Formula & Space group & Case & Functional & Result & measured \\
\hline
MgRu6As4 & P-6m2 & Fe substituting for Ru (4-fold site), 1 in 18 & r2SCAN meta-GGA & density of states within about 0.4 eV of the Fermi level 0.629 states/eV per atom & - \\
Tl3HfF7 & R3m & - & r2SCAN meta-GGA & shear modulus 9.6 GPa; Young's modulus 26.2 GPa; Poisson ratio 0.36; density 7.42 g/cm³; hydrostatic bulk modulus 32.0 GPa; universal anisotropy index 2.8 & - \\
Al4SnSe7 & Pc & - & r²SCAN+rVV10 & shear modulus 17.7 GPa; Young's modulus 44.9 GPa; Poisson ratio 0.27; density 4.08 g/cm³; hydrostatic bulk modulus 32.3 GPa; universal anisotropy index 0.74 & - \\
BaCa2Sr3F6 & C2/m & - & DFT (PBEsol) & volume 23.6 Å³ per atom & - \\
rhombohedral Mo$_2$AlC & R3m & - & r2SCAN meta-GGA & resistivity times mean free path along worst axis 19.7 ×10⁻¹⁶ Ω m² & - \\
Mg5Rh2Pd & Pbam & - & r2SCAN meta-GGA & colour CIELAB (L*) 78; colour CIELAB (a*) -1; colour CIELAB (b*) -2; colour CIELAB (C*) 2 & - \\
tetragonal Sc$_2$ZnGa & P4/mmm & - & PET-OMAD-S (machine-learned potential) & elastic constant C44 74.52 GPa; Poisson's ratio (Hill average) 0.262; longitudinal speed of sound in a polycrystal 5.196 km/s; transverse speed of sound in a polycrystal 2.952 km/s; elastic Debye temperature 372.8 K & - \\
tetragonal MgRh$_2$Al & P4/mmm & - & r2SCAN meta-GGA & density 7.745 g/cm³; mean distance to the nearest neighbour 2.616 Å; lattice constant a 4.275 Å; lattice constant c 3.016 Å; mean distance from the Rh site to its 8 nearest neighbours 2.616 Å & - \\
Cs2ReClF5 & I4mm & - & r²SCAN shifted to the HSE06 gap & onset of direct absorption at 1 per μm 4.04 eV; computed onset above band gap 0.14 eV; onset of direct absorption at 10 per μm 6.53 eV; direct absorption at 589 nm 0.00 per μm; efficiency of an ideal solar cell 0.5 μm thick by direct absorption 0.0 % & - \\
Ca3Zn4Al2 & C2/m & - & r2SCAN meta-GGA & width of hyperbolic range 0.00 eV; mean interband ε2 from 800 to 2500 nm 37 & - \\
zinc-blende BAs & - & - & optB88-vdW & isotropic shear modulus 125 GPa; isotropic Young's modulus 284 GPa; isotropic Poisson's ratio 0.136; elastic constant C11 265 GPa; elastic constant C12 62.6 GPa; elastic constant C13 62.6 GPa & shear modulus = 128 GPa (cubic), Young's modulus = 388 GPa (cubic, single crystal), Poisson's ratio = 0.22 (cubic), C11 = 285 GPa (zinc blende, single crystal, surface acoustic waves and picosecond ultrasonics), C12 = 76 GPa (single crystal, 295 K, picosecond interferometry) \\
tetragonal Mn$_5$GeB$_2$ & I4/mcm & - & r2SCAN meta-GGA & formation energy -0.26 eV per atom & - \\
orthorhombic Bi$_3$As & Pmm2 & - & r²SCAN+rVV10 & states at the Fermi level per eV per atom of its element (Bi 6s) 0.011; states at the Fermi level per eV per atom of its element (Bi 6p) 0.074; states at the Fermi level per eV per atom of its element (As 4s) 0.007; states at the Fermi level per eV per atom of its element (As 4p) 0.050 & - \\
CaYCuSe2S & Cmcm & - & HSE06 + spin-orbit coupling & undoped carriers of each sign (900 K) 7.4e+14 per cm³ & - \\
Hf5NbSi4 & P4/m & - & r2SCAN meta-GGA & unscreened plasma energy of free electrons 3.77 eV; least unscreened plasma energy over polarisations 3.71 eV; lowest plasmon 18.69 eV; sunlight absorbed by an opaque piece 48 %; daylight through a 10 nm film 26 %; width of hyperbolic range 0.00 eV & - \\
Y4SnSbS2 & P2/m & -1.6% biaxial strain in the (010) plane & DFT (PBEsol) & volume 24.0 Å³ per atom & - \\